DFT results

Formula, Space group, System, Method, Remark, Result, experiment
Li2Pt3B, P4332, -, r²SCAN, -, plasma frequency 3.09 eV; rms Fermi velocity 4.20 ×10⁵ m/s; resistivity times mean free path 23.5 ×10⁻¹⁶ Ω m², -
BaSbO2Cl, Cmcm, Eu atom occupying a Sb lattice site, r2SCAN with HSE06 band edges, further charges may be stable, transition level above valence band (0/-1) 2.34 eV; transition level below conduction band (0/-1) 1.64 eV, -
KZn2(BO3)Cl2, R32, "Pm_Zn center, defect formation energy minimized over growth conditions", r2SCAN with HSE06 band edges, further charges may be stable, formation energy with Fermi level in mid gap 1.34 eV, -
D022 VAl3, -, -, "BEEF-vdW, with its ensemble's spread", -, formation energy -0.30 eV per atom, "formation enthalpy = -111 kJ/mol (at 298 K, by calorimetry)"
B3N2P, I-4m2, "+1.5% biaxial strain in the (110) plane, other dimensions held", r²SCAN, -, mean distance to the nearest neighbour 1.693 Å; shortest distance from N to its first shell of neighbours 1.653 Å; longest distance from N to its first shell of neighbours 1.660 Å, -
TiNiPb, Cmcm, -, GGA-PBEsol, -, volume 16.2 Å³ per atom, -
antiperovskite Sr3PbO, Pm-3m, +2% biaxial strain in the (110) plane, vdW-DF2, without LO-TO splitting, highest zone-center phonon 221 cm⁻¹, -
BaPtS3, P63/mmc, -, r²SCAN, -, electron density of states mass 1.5 m_e; effective density of conduction states at 300 K 4.6e+19 per cm³; distance to the next conduction band 0.31 eV; hole mass 1.3 m_e; hole density of states mass 1.6 m_e; effective density of valence states at 300 K 5.3e+19 per cm³, -
I-42m Cu2HgGeS4(110) on Pnma Ca2Ge(011), -, -, r2SCAN+rVV10 with HSE06 band edges, -, valence offset (film less substrate) -0.789 eV; conduction offset (film less substrate) -0.401 eV, -
Rb2CuHgCl6, I4/mmm, -, r2SCAN+rVV10 shifted to the HSE06 gap, -, theoretical onset above band gap 0.05 eV; onset of direct absorption at 10 per μm 2.28 eV; direct absorption at 589 nm 0.00 per μm; efficiency of an ideal solar cell 0.5 μm thick by direct absorption 18.1 %, -
ScZr2Rh3, P4/mmm, -, r²SCAN, "metallic, and in good metals electrons carry most of the heat", bulk over shear modulus 6.05; longitudinal sound speed 4.78 km/s; transverse sound speed 1.76 km/s; mean sound speed 2.00 km/s; Debye temperature 230 K; minimum lattice thermal conductivity 0.69 W/(m K), -
Zn2Cd3S3Te2, R3m, -, PET-OMAD-S (machine-learned potential), -, bulk modulus 54 GPa, -
Ti2P, Pnnm, (100) surface, r²SCAN, -, work function 4.44 eV, -
ordered Na0.8Li0.2Br, R-3m, -, r2SCAN+rVV10, -, field gradient Vzz (Li) 0.023 ×10²¹ V/m²; field gradient's asymmetry (Li) 0.00; quadrupole coupling size (Li) 0.022 MHz; highest NQR line (Li) 0.011 MHz, -
"melt-quenched amorphous N-Si (42.9 at.% Si, balance N)", -, "Rh_Si center, average over sites", r²SCAN, the same calculation in HSE06 failed its lab check in oxides; a learned potential made the glass, transition level above valence band (+1/0) 0.21 eV; transition level above valence band (0/-1) 0.97 eV; transition level above valence band (-1/-2) 1.68 eV; transition level above valence band (-2/-3) 2.35 eV; transition level above valence band (0/-2) 1.33 eV, -
VIn2AlO6, R3, "neutral vanadium-on-In antisite defect (site 2 of 2), 40 atoms per supercell, pure elements as reference", r²SCAN, -, formation energy -1.78 eV, -
WMoSe3S, P3m1, at 300 K, r2SCAN+rVV10, -, cubic forces at classical thermal displacements percent of harmonic 12; four phonon percent of heat carrying phonons scattering 3; tunnelling percent of conductivity 0.00, -
FrK2I3, P-3m1, -, r2SCAN+rVV10, -, mean Bader charge (Fr) 0.81 e; mean Bader charge (K) 0.83 e; mean Bader charge (I) -0.82 e, -
PdPtAgAl, P4mm, -, r²SCAN, -, formation energy -0.66 eV per atom, -
KYb(NH2)4, C2/c, -, r2SCAN shifted to the HSE06 gap, -, refractive index at long wavelengths 1.59; electronic permittivity 2.53; refractive index at 589 nm 1.61; birefringence at long wavelengths 0.049; birefringence at 589 nm 0.059; Abbe number 40, -
CeRuSi, P4/nmm, -, r²SCAN, -, site moments (Ce) 0.97 μB; site moments (Ru) -0.05 μB, -
ordered Ta0.5Nb2.5C2, C2/m, "(001) surface, terminated by half a layer of Nb, with Nb and C beneath", r²SCAN, -, tensile surface stress averaged over directions 0.7 N/m, -
LaY2PdPt2Sn3, Amm2, -, r²SCAN, -, reflectance (450 nm) 48 %; reflectance (550 nm) 47 %; reflectance (633 nm) 56 %; reflectance (650 nm) 57 %, -
LiGdMnO3, Cmcm, -, HSE, -, theoretical least direct gap 1.68 eV, -
ZrMoSe3Te, P3m1, under 2 GPa, HSE, -, theoretical band gap 0.00 eV, -
Ca2Y2Au3, R-3m, -, r²SCAN, -, formation energy -0.73 eV per atom, -
Pt2Bi3Sb, P21, -, r2SCAN+rVV10, -, elastic constant (C46) 0.2 GPa, -
La4Pd3Al, Pmm2, -, r²SCAN, -, theoretical band gap 0.00 eV, -
Co2GaGe, Fm-3m, -, GGA-PBEsol, without LO-TO splitting, highest zone-center phonon 220 cm⁻¹, -
TaMoSe2S2, P-6m2, -, r2SCAN+rVV10, -, unscreened plasma energy of free electrons 1.90 eV; least unscreened plasma energy over polarisations 0.93 eV; lowest plasmon 21.84 eV; interband onset 0.57 eV; sunlight absorbed by an opaque piece 67 %; daylight through a 10 nm film 44 %, -
Ba3AsOCl, P21/m, -, r2SCAN+rVV10, -, distance to the next valence band 0.02 eV, -
Cu2CoB2O6, P21/c, -, r2SCAN+U, -, magnetic moment 0.00 μB per atom, -